| Crystal | Space group | Case | Method | Remark | Result | expt. |
|---|---|---|---|---|---|---|
| tetragonal ordered Hf₁.₅Zr₀.₅Ag | P4mm | - | DFT-r2SCAN | - | mean Bader basin volume V_Bader of Hf 18.8 Å3; mean Bader basin volume V_Bader of Zr 18.1 Å3; mean Bader basin volume V_Bader of Ag 23.5 Å3 | - |
| tetragonal Cs₂NaTaSe₄ | I4̄2m | - | vdW-DF3-opt1 | - | minimum optical phonon frequency ω_min at the Γ point (imaginary modes negative) 35.84 1/cm | - |
| tetragonal Rb₂NbSeCl₅ | I4mm | neutral Rb vacancy, 36-atom cell, from the pure elements | DFT-PBEsol | - | energy of formation 4.4 eV | - |
| AgInTe₂(110) covered by RuAl(110) | - | - | r2SCAN+rVV10 | this method failed a lab check: work of separation | work of separation W_sep 1.78 J m-2 | - |
| C12H6Li2O4 | P21/c | S on O's site, site 4e at 0.08 0.04 0.69, in equilibrium with the phases into which the crystal would decompose | r2SCAN+rVV10 with HSE06 band edges | - | formation energy with the Fermi level at midgap 1.02 eV | - |
| tetragonal YCuZnSi₂ | I4̄m2 | - | DFT-r2SCAN | - | formation energy from the elements -0.5 eV atom⁻¹ | - |
| rhombohedral NaRhF₆ | R3̄ | -0.8% biaxial strain in the (0001) plane | DFT-PBEsol | - | minimum optical phonon frequency ω_min at the Γ point (imaginary modes negative) 63.15 1/cm | - |
| tetragonal ordered MgGe₀.₅Si₀.₅P₂ | I4̄ | - | AK13 | - | CBM effective mass 0.78 mₑ | - |
| tetragonal K₂SrP₄O₁₂ | I4̄ | K vacancy | r2SCAN with HSE06 band edges | further charges may be stable | number of unpaired electrons in the 0 charge state 1; number of unpaired electrons in the -1 charge state 0.00 | - |
| Ba2RuH6 | Fm-3m | - | DFT-r2SCAN | - | vibrational free energy at 50 K 132 meV/atom; vibrational free energy at 100 K 129 meV/atom; vibrational free energy at 200 K 119 meV/atom; vibrational free energy at 298 K 105 meV/atom; vibrational free energy at 600 K 35 meV/atom; vibrational free energy at 1000 K -102 meV/atom | - |
| tetragonal AlAsS₄ | I4̄ | - | DFT-PBEsol | - | minimum optical phonon frequency ω_min at the Γ point (imaginary modes negative) 86.86 1/cm; average high-frequency dielectric constant 5.985; long-wavelength index of refraction (isotropic average) 2.446; optical anisotropy Δn (n_e − n_o) 0.063 | - |
| tetragonal ScKF₄ | P4/mmm | - | SevenNet-0 (machine-learned potential) | without LO-TO splitting | ω_max(Γ) 440 1/cm | - |
| RhSb2 | P21/c | at 300 K | DFT-r2SCAN | - | median mean free path of heat carriers 89 nm; median group velocity of heat-carrying phonons 2.3 km s⁻¹; median lifetime of the phonons responsible for heat conduction 34 ps | - |
| tetragonal CaCu₂F₈ | I422 | - | DFT-r2SCAN | - | elastic tensor component C11 42.1 GPa; elastic tensor component C12 40.5 GPa; elastic tensor component C13 27.3 GPa; elastic tensor component C33 82.2 GPa; elastic tensor component C44 2.2 GPa; elastic tensor component C66 25.9 GPa | - |
| monoclinic ordered ZnIn₀.₅Ga₁.₅ | C2/m | - | DFT-r2SCAN | - | unscreened intraband plasma energy 5.62 eV; lowest principal unscreened plasma frequency 4.95 eV; lowest plasmon energy ħω_pl 12.56 eV; LSPR quality factor −ε′/ε″ (λ = 633 nm) 0.77; solar energy absorption of an opaque layer 22 %; fraction of daylight transmitted by a 10-nm-thick film 11 % | - |
| monoclinic Ga₂Se₂S | Cc | electron carriers | r2SCAN with spin–orbit coupling | - | 300 K Seebeck coefficient when doped to 1e+18 carriers per cubic centimeter -305 uV/K; 300 K Seebeck coefficient when doped to 1e+19 carriers per cubic centimeter -130 uV/K; 300 K Seebeck coefficient when doped to 1e+20 carriers per cubic centimeter -36 uV/K | - |
| cubic Mg₂YAg | F4̄3m | - | DFT-HSE06 | - | average volume per atom 23 Å3/atom | - |
| P63mc AlN(10-10) on I-42d CuAlS2(101) | - | - | r2SCAN+rVV10 | - | minimum interfacial distance 1.88 Å | - |
| cubic CaLaPtAu | F4̄3m | - | DFT-r2SCAN | - | optical absorption per unit volume of a small spherical particle in water between 400 and 700 nm 22 μm²/μm³; optical absorption per unit volume of a small spherical particle in water between 700 and 1350 nm 11 μm²/μm³ | - |
| tetragonal MgAg₂Sb | I4/mmm | - | DFT-r2SCAN | - | electron occupation of the 4d subshell per silver atom 9.9; centre of gravity of the occupied Ag 4d states with respect to the Fermi energy -5.22 eV; electron occupation of the 5s subshell per antimony atom 1.8; centre of gravity of the occupied Sb 5s states with respect to the Fermi energy -9.63 eV; electron occupation of the 5p subshell per antimony atom 4.3; centre of gravity of the occupied Sb 5p states with respect to the Fermi energy -3.47 eV | - |
| orthorhombic DyThNi₄ | Pmmm | - | DFT-r2SCAN | - | calculated density 9.97 g cm⁻³; energy above the lowest-energy combination of other phases 49 meV/atom; density of states at the Fermi energy 0.87 per eV per atom | - |
| monoclinic BaO₂ | C2/c | electron carriers | HSE06 with spin–orbit coupling | - | 600 K Seebeck coefficient when doped to 1e+18 carriers per cubic centimeter -624 uV/K; 600 K Seebeck coefficient when doped to 1e+19 carriers per cubic centimeter -426 uV/K; 600 K Seebeck coefficient when doped to 1e+20 carriers per cubic centimeter -234 uV/K; 600 K Seebeck coefficient when doped to 1e+21 carriers per cubic centimeter -91 uV/K | - |
| cubic CaO | Fm3̄m | temperature: 300, grain: 20 | Boltzmann equation in PET-MAD, on a structure that the potential relaxed and DFT didn't | - | direction-averaged lattice thermal conductivity at room temperature from the phonon BTE with a machine-learning interatomic potential 27.21 W/m-K; κ_L along the highest-κ_L direction (BTE, MLIP, 300 K) 27.21 W/m-K; lattice contribution to the thermal conductivity at room temperature, minimized over direction (Boltzmann equation, ML interatomic potential) 27.21 W/m-K; κ_ph anisotropy ratio (max/min, 300 K, MLFF + BTE) 1.00; orientation-averaged phonon thermal conductivity at room temperature excluding phonon-isotope scattering (BTE with MLIP force constants) 28.36 W/m-K; avg. phonon linewidth/frequency (300 K, BTE, ML potential) 1.62 % | CaO (rock salt, Fm-3m): thermal conductivity 29 W/(m K) (293 K) |
| tetragonal GaSn₂Ge₂ | I4̄ | - | r2SCAN+rVV10, from the Fermi surface | - | average Drude plasma frequency 7.52 eV | - |
| SiP | C2/m | - | r2SCAN+D3(BJ) | - | calculated density 2.407 g cm⁻³; average nearest-neighbor distance 2.257 Å; unit-cell parameter a 15.70 Å; unit-cell edge length b 3.514 Å; unit-cell parameter c 9.278 Å; β (conventional cell) 107.2 ° | SiP (Cmc21): density 2.4 g/cm³ (powder) |
| Ga2Te3 | Cc | - | HSE06 with spin–orbit coupling | - | Seebeck coefficient α (undoped, direction of maximum σ, T = 600 K) 133 uV/K; Seebeck coefficient α (undoped, direction of maximum σ, T = 900 K) 0 uV/K; undoped Seebeck coefficient along the second-best conducting direction at 600 K -644 uV/K; undoped Seebeck coefficient along the second-best conducting direction at 900 K -426 uV/K; intrinsic thermopower along the third most conductive direction at 600 K 114 uV/K; intrinsic thermopower along the third most conductive direction at 900 K 10 uV/K | - |
| AgCuCdSiTe4 | I-4 | electrons | HSE06 with spin–orbit coupling | - | 600 K Seebeck coefficient when doped to 1e+18 carriers per cubic centimeter -411 uV/K; 600 K Seebeck coefficient when doped to 1e+19 carriers per cubic centimeter -241 uV/K; 600 K Seebeck coefficient when doped to 1e+20 carriers per cubic centimeter -117 uV/K | - |
| orthorhombic KNbO₃ | - | -1.2% biaxial strain in the (001) plane | MACE-MPA-0 (machine-learned potential) | - | average volume per atom 14 Å3/atom | unstrained KNbO3 (Amm2): volume 12.94 Å³/atom (diffraction) |
| Ca3GaN | Pm-3m | - | DFT-r2SCAN | - | calculated energy gap 0.0 eV | - |
| monoclinic HfAu₉ | C2/m | - | DFT-r2SCAN | - | average imaginary part of the interband relative permittivity (800–2500 nm) 45 | - |
| CaY2Mg2 | Cmcm | - | DFT-r2SCAN | - | worst-axis resistivity scaling figure of merit ρ_0 × λ 62.2 ×10⁻¹⁶ Ω m² | - |
| Y5Zn2Bi | I4/mcm | - | DFT-r2SCAN | - | K_0 58 GPa | - |